- Sr2IrGe (R3m): r2SCAN+rVV10 calculated electronic band gap 0.0 eV
- Tl2Hg3S4 (C2/c): DFT-HSE06 calculated electronic band gap 2.3 eV [measured: optical gap = 2.05 eV (at an unstated temperature)]